Simulation summary

compound & symmetry & case & functional & remark & result & measured \\
\hline
CsPuGeSe3 & P21/m, monoclinic & - & r2SCAN+rVV10 & - & magnetization 0.29 T & - \\
P-3m1 Cs2PtC2(10-10) covered by P6/mmm NdGa2(10-11) & - & - & r2SCAN+rVV10 & - & shortest interatomic distance across the interface 3.58 Å; interface dipole 2.27 eV & - \\
DyZnSi & P-6m2, hexagonal & - & HSE06 & - & computed band gap Eg 0.00 eV & - \\
LaHSe & P63/mmc & - & r²SCAN & - & electric field gradient Vzz at La 8.09 ×10²¹ V/m²; asymmetry parameter η of the La EFG tensor 0.00; magnitude of CQ(La) 40.3 MHz; highest pure quadrupole resonance frequency of lanthanum 8.64 MHz; electric field gradient Vzz at H -0.37 ×10²¹ V/m²; asymmetry parameter η of the H EFG tensor 0.00 & - \\
CuInTe2 & I-42d, tetragonal & - & r2SCAN+rVV10 & - & mean atomic volume 29.9 Å³ per atom & volume = 29.33 Å³/atom (diffraction) \\
RhNiCd2 & P4/mmm & - & MACE-MPA-0 (machine-learned potential) & doubtful: it relaxed to a cell whose proportions differ from the given one's by over 8% & mean atomic volume 16.3 Å³ per atom & - \\
BiAl2S4 & P4/nnc, tetragonal & - & HSE06+D3 & - & net magnetization 0.00 μB/atom & - \\
PdNi6Au3Sn2 & P-3m1, trigonal & - & SevenNet-0 (machine-learned potential) & - & stiffness matrix element C11 215.7 GPa; stiffness matrix element C12 157.2 GPa; stiffness matrix element C13 134.0 GPa; stiffness matrix element C33 218.2 GPa; stiffness matrix element C44 14.64 GPa & - \\
As2SeS2 & P21/c, monoclinic & germanium substitutional on arsenic (Ge_As), site 4e at 0.29 0.67 0.98, in the growth that favours it most & r2SCAN+rVV10 with HSE06 band edges & - & E_form (EF at midgap) 0.91 eV & - \\
YScZnIn & P42/mmc, tetragonal & - & LDA & - & mean atomic volume 21.1 Å³ per atom & - \\
tetragonal GeO2 & - & - & G₀W₀@r2SCAN & - & p-type Fermi surface complexity factor Nv*K* from G0W0 1.0; G₀W₀ quasiparticle hole mass in the direction of smallest mass 1.27 m0; one-shot GW effective mass of holes in the heaviest direction 1.93 m0; assured hole complexity factor (G0W0) 1.0; assured hole density-of-states effective mass (G0W0) 1.44 m0 & - \\
La2CuN2F2 & I4/mmm, tetragonal & - & r²SCAN & - & ⟨V_Bader⟩(La) 18.5 Å³; ⟨V_Bader⟩(Cu) 13.9 Å³; ⟨V_Bader⟩(N) 12.8 Å³; ⟨V_Bader⟩(F) 14.0 Å³ & - \\
Sr2(CN2)Cl2 & C2/m & - & r²SCAN & - & specific heat capacity at constant volume cV (T = 298 K) 0.492 kJ/(kg K) & - \\
Ni2Mn3Nb(PO4)6 & P1, triclinic & - & r2SCAN+U shifted to the HSE06 gap & - & RI (long-wavelength limit) 1.82; high-frequency dielectric constant ε∞ 3.31; refractive index at 589 nm 1.88; Δn (long-wavelength limit) 0.065; optical anisotropy Δn (589 nm) 0.077; threshold energy for direct absorption of 1 per micrometer 2.83 eV & - \\
SrIrGe3 & I4mm & (100) surface & r²SCAN & - & surface energy σ 0.94 J m⁻² & - \\
Ta2FeRh9 & P4/mmm, tetragonal & - & r²SCAN & - & elastic stiffness constant C11 412 GPa; elastic stiffness constant C12 197 GPa; elastic stiffness constant C13 198 GPa; elastic stiffness constant C33 407 GPa; elastic stiffness constant C44 186 GPa; elastic stiffness constant C66 189 GPa & - \\